Computed values

formula, symmetry, system, measured, theory, remark, result
CuMgPu2O8, Cmmm, -, -, r²SCAN+U, -, NN Cu–O separation 1.89 Å; NN Pu–O separation 1.89 Å; NN Mg–O separation 1.96 Å
cubic KLaTi2O6, Fm-3m, -, -, PBEsol+U, -, energy difference ΔE with respect to the Amm2 phase 58.76 meV per atom
orthorhombic Co3Ga2Sb2, Immm, -, -, DFT-r2SCAN, the magnetic order is undecided, net magnetic moment μ 0.25 μB/atom
monoclinic AgMg2InS4, Cm, -, -, DFT-r2SCAN, -, "highest lattice vibrational frequency 407 cm⁻¹; ωLO,max at Γ 407 cm⁻¹; ⟨ωph⟩ 207 cm⁻¹; Debye temperature from the mean phonon frequency 397 K; widest phononic band gap 0 cm⁻¹; zero-point vibrational energy (ZPVE) 38.5 meV per atom"
orthorhombic Ho(SeO3)Cl, Pnma, -, -, DFT-r2SCAN, 4f levels left out, E_above_hull 0.0 meV per atom; theoretical density 4.95 g/cm3
cubic aluminum arsenide, Pa-3, -, AlAs (F-43m): volume 22.67 Å³/atom (diffraction), DFT-r2SCAN, -, V/N 21.2 Å³/atom
orthorhombic Ba3SnO, Imma, electrons as charge carriers, -, HSE06 with spin–orbit coupling, -, thermoelectric power at room temperature and a carrier density of 1e+18 cm⁻³ -24 μV K⁻¹; thermoelectric power at room temperature and a carrier density of 1e+19 cm⁻³ -132 μV K⁻¹; thermoelectric power at room temperature and a carrier density of 1e+20 cm⁻³ -69 μV K⁻¹; thermoelectric power at room temperature and a carrier density of 1e+21 cm⁻³ -34 μV K⁻¹
tetragonal Ti3Ru2Zn, P4/mmm, -, -, N12, -, V/N 14.4 Å³/atom
monoclinic BaSF (11-2) surface, C2/m, terminated by F over BaS, -, DFT-r2SCAN, -, E − E_VBM of occupied surface states 0.36 eV; mean tensile surface stress (τ11 + τ22)/2 0.7 N/m
cadmium telluride, -, Cr_Cd defect, -, DFT-HSE06, -, "E_ZPL (hole capture, initial charge -1) 1.33 eV; reorganisation energy λ for hole capture by a centre of charge -1 0.16 eV; mean phonon energy Eph for capture of a hole by the -1 charge state 17 meV; lower limit of the Huang-Rhys parameter for hole capture at q = -1 9.3; classical barrier height Eb for nonradiative h⁺ capture at q = -1 2.23 eV; free-to-bound emission peak (radiative hole capture, initial q = -1) 1.18 eV"
hexagonal La3IrSn3Ge2, P-62m, -, -, DFT-r2SCAN, -, interband ε2 at 0.5 eV 47; interband ε2 at 0.75 eV 47; interband ε2 at 1 eV 32; interband ε2 at 1.25 eV 25; interband ε2 at 1.5 eV 27; interband ε2 at 2 eV 18
monoclinic Mg4Ag2In5, P2/m, -, -, DFT-r2SCAN, -, bulk modulus B0 54 GPa
hexagonal Ni3Sn, P6_3/mmc, -, -, DFT-r2SCAN, "metallic, and in good metals electrons carry most of the heat", electronic contribution to the thermal conductivity at room temperature (Wiedemann–Franz law) 64 W/(m K); B/G 2.52; longitudinal sound velocity vL 5.41 km/s; vt 2.76 km/s; Debye velocity 3.09 km/s; ΘD 396 K; minimal lattice thermal conductivity (k_min) 1.1 W/(m K)
monoclinic Mg2PdSn2, C2/m, -, -, DFT-r2SCAN, -, CIELAB lightness L* 80; CIE 1976 a* coordinate 0.00; b* coordinate in CIELAB colour space 0.00; CIELAB chroma 0.00
monoclinic Y6InSe5, C2/m, -, -, r²SCAN+rVV10, -, CIELAB lightness L* 69; CIE 1976 a* coordinate 0.00; b* coordinate in CIELAB colour space 4; CIELAB chroma 4
Ta2RuCo, P4/mmm, at 12 GPa, -, SCAN, -, net magnetic moment μ 0.00 μB/atom